Simulation summary

Calculations on AlCrV2O6 [R3] with GW (G0W0 from r2SCAN) yield a magnitude of the valence-band-edge exchange splitting of 1.52 eV, a separation of the spin-resolved conduction band edges Ec↑ and Ec↓ of 1.34 eV, a quasiparticle weight at the valence band maximum of 0.63 and a quasi-particle pole strength at the conduction band bottom of 0.64. With PET-OMat-S (machine-learned potential), we obtain for In2SSe2 [Imm2] an enthalpy of formation of -0.53 eV atom⁻¹. Calculations on Ta9NbO25 [I-4] with r2SCAN (remark: signs depend on the cell's orientation) yield a d14 (SHG) of -1.23 pm/V and a d31 (SHG) of -0.12 pm/V. Calculations on K3AlSe3 [P2_1/c] with r2SCAN+rVV10 yield a m*_DOS (electrons) of 0.29 m_0, an effective conduction band density of states (300 K) of 3.9e+18 cm^-3, an energy separation to the next conduction band of 0.68 eV, an effective mass of a hole (m*h) of 3.3 m_0, a hole DOS mass mdh of 5.1 m_0 and an effective DOS Nv (T = 300 K) of 2.9e+20 cm^-3. Calculations on Sr2AgP [R-3m] with r2SCAN+rVV10 yield a G-modulus of 17.5 GPa, an elastic modulus (E) of 43.9 GPa, a ν of 0.25, a ρ_calc of 4.04 g/cc, a bulk modulus of 28.8 GPa and an elastic anisotropy (universal index) of 1.1. Calculations on Nb5Pd [P4/mmm] with PET-OMAD-S (machine-learned potential) yield a cell volume per atom of 17.1 A^3/atom. With r2SCAN, we obtain for Sr3SeO6 [P2_1/c] a one-dimensional rms displacement of Sr atoms at 298 K of 0.089 Å, a one-dimensional rms displacement of Se atoms at 298 K of 0.060 Å and a one-dimensional rms displacement of O atoms at 298 K of 0.104 Å. With r2SCAN+rVV10, we obtain for Cs2Ag2UTe4 [C2/m] a m*_DOS (electrons) of 2.8 m_0, an effective conduction band density of states (300 K) of 1.2e+20 cm^-3, a CB1–CB2 separation within the CBM spin channel of 0.23 eV, an energy separation to the opposite-spin conduction band minimum of 1.05 eV, an effective mass of a hole (m*h) of 0.91 m_0 and a hole DOS mass mdh of 1.3 m_0. Calculations on C12H16N2O4Se [C2] with r2SCAN+rVV10 shifted to the HSE06 gap yield a n∞ of 1.71, an electronic part of the relative permittivity (εel) of 2.92, a refractive index n (λ = 589 nm) of 1.74, a birefringence in the long-wavelength limit of 0.203, a birefringence (λ = 589 nm) of 0.226 and a reciprocal dispersive power of 30. With r2SCAN+rVV10 with HSE06 band edges, we obtain for the orthorhombic MgTi2O5(110)/cubic BaTe(100) heterointerface a band offset VBM(film) − VBM(substrate) of -2.95 eV and a band offset CBM(film) − CBM(substrate) of -0.544 eV. Calculations on Ca2Ni3 [Immm] with r2SCAN yield an interband part of Im ε(ω) at a photon energy of 0.5 eV of 73, an interband part of Im ε(ω) at a photon energy of 0.75 eV of 35, an interband part of Im ε(ω) at a photon energy of 1 eV of 21, an interband part of Im ε(ω) at a photon energy of 1.25 eV of 17, an interband part of Im ε(ω) at a photon energy of 1.5 eV of 18 and an interband part of Im ε(ω) at a photon energy of 2 eV of 16. With r2SCAN+rVV10 with HSE06 band edges, we obtain for a Sn-for-In substitution (Sn_In) in AgInGeTe4 [I-4] a (+/0) CTL above the VBM of 0.84 eV, a (+/0) CTL below the CBM of 0.51 eV, a (0/-) CTL above the VBM of 0.91 eV and a (0/-) CTL below the CBM of 0.44 eV. With r2SCAN, we obtain for Ba4LaSn3O12 [Im-3m] a B0 of 134 GPa. With r2SCAN, we obtain for VMo [Imma] a size of the Mo NMR quadrupolar coupling CQ of 0.719 MHz and a maximum molybdenum nuclear quadrupole resonance (NQR) frequency of 0.192 MHz. With r2SCAN, we obtain for Nb2Au3 [I4/mmm] an optical reflectivity R at 450 nm of 53 %, an optical reflectivity R at 550 nm of 57 %, an optical reflectivity R at 633 nm of 57 % and an optical reflectivity R at 650 nm of 60 %. Calculations on Mg2IrIn [I-4m2] with r2SCAN yield a NN Mg–In separation of 2.91 Å, a NN Mg–Ir separation of 2.91 Å and a shortest Mg–Mg distance of 2.91 Å. With vdW-DF3-opt2, we obtain for cubic Laves phase YRh2 an enthalpy of formation of -0.75 eV atom⁻¹. Experiment gives it a formation enthalpy of -196.2 kJ/mol (powder, direct synthesis calorimetry at 1473 K). Calculations on CeEu4S5 [I4/mmm] with HSE06 yield a computed energy band gap of 0.00 eV. Calculations on delafossite AgAlO2 [R-3m] (+1.6% (10-10) biaxial strain) with PBEsol yield a ΔE vs. the undeformed cell of 7.148 meV/atom and a half-trace of the in-plane stress tensor (compression negative) of 6.314 GPa. With r2SCAN+rVV10 and r2SCAN, we obtain for SeO2 [P2_12_12_1] a Fröhlich α (electrons) of 3.59, a polaronic binding energy of a conduction electron of 201 meV, a m*_pol (electron) of 4.5 m_0 and a mean longitudinal optical phonon energy of 54 meV. Calculations on corundum-type Mg4Ta2O9 (temperature: 300, mass of: Mg, mass: 65.4) with Boltzmann equation in r2SCAN, with Mg's mass set to 65.4 yield a relative coherence contribution to the lattice thermal conductivity at 300 K (BTE, r2SCAN, one element's mass changed) of 6.25 %, a r2SCAN BTE 4ph share of heat-carrying phonon scattering at T = 300 K with mass substitution on one element of 4.8 %, a phonon mean free path at 50% cumulative lattice thermal conductivity at 300 K (BTE, r2SCAN, one element's mass changed) of 71.4 nm, a lattice thermal conductivity along the a axis at 300 K from the Boltzmann transport equation in r2SCAN with the atomic mass of one element changed of 7.23 W m-1 K-1, a κl,b (300 K, BTE, r2SCAN, mass substitution on one element) of 7.23 W m-1 K-1 and a c-axis lattice thermal conductivity at 300 K from the Boltzmann transport equation in r2SCAN with the atomic mass of one element altered of 8.25 W m-1 K-1. With r2SCAN, we obtain for Ba2Pt4AgGa3 [P-4m2] a C_abs/V of a small sphere in water (400–700 nm) of 23 μm²/μm³ and a C_abs/V of a small sphere in water (700–1350 nm) of 6.8 μm²/μm³. With r2SCAN, we obtain for MnPd6As [P4/mmm] a G-modulus of 43.9 GPa, an elastic modulus (E) of 121 GPa, a ν of 0.38, a ρ_calc of 10.7 g/cc, a bulk modulus of 167 GPa and an elastic anisotropy (universal index) of 1.3. With PET-OMat-S (machine-learned potential), we obtain for ZnBiAsSe [R3m] (remark: without LO-TO splitting) an ω_max(Γ) of 216 cm^-1. Calculations on PuPtHg [Cmcm] with r2SCAN yield a magnitude of the Pu spin magnetic moment with spin-orbit coupling of 4.64 μB. With r2SCAN+rVV10, we obtain for C4H12N6O4S2 [C2/c] a m*h,b of 2.3 m_0 and a mh* (∥ c) of 3.5 m_0. With r2SCAN+rVV10, we obtain for CsBBr4 [Cmcm] an effective mass of electrons of 1.90 m_0. Calculations on an yttrium–oxygen divacancy (V_Y–V_O) in cubic Y2O3 [Ia-3] with HSE06 (remark: the host may rearrange around v_O–v_Y(+2)) yield a metastable (2+/+) CTL above the VBM of 1.60 eV and a metastable (2+/+) CTL below the CBM of 4.06 eV. With PBEsol, we obtain for TiSiC2 [R3m] (remark: doubtful) an effective mass of electrons of 0.77 m_0. Calculations on a neutral Al vacancy (site 4 of 6) in CoAl11 [P-3m1] (48-atom cell, Co-rich) with PET-OMat-S (machine-learned potential) yield a formation enthalpy of 0.43 eV. Calculations on LiGaI4 [P21/c] with r2SCAN+rVV10 shifted to the HSE06 gap yield an absorption threshold for vertical transitions at α = 1 μm⁻¹ of 3.60 eV, a computed optical absorption onset relative to Eg of 0.19 eV, an absorption threshold for vertical transitions at α = 10 μm⁻¹ of 3.89 eV, an α at 589 nm (direct transitions only) of 0.00 per μm and a photovoltaic efficiency limit of a 0.5 μm film from direct optical transitions of 0.9 %. Calculations on TiMn2Rh3 [P4/mmm] with r2SCAN yield a mean Bader basin volume V_Bader of Ti of 8.9 Å³, a mean Bader basin volume V_Bader of Mn of 10.9 Å³ and a mean Bader basin volume V_Bader of Rh of 18.4 Å³.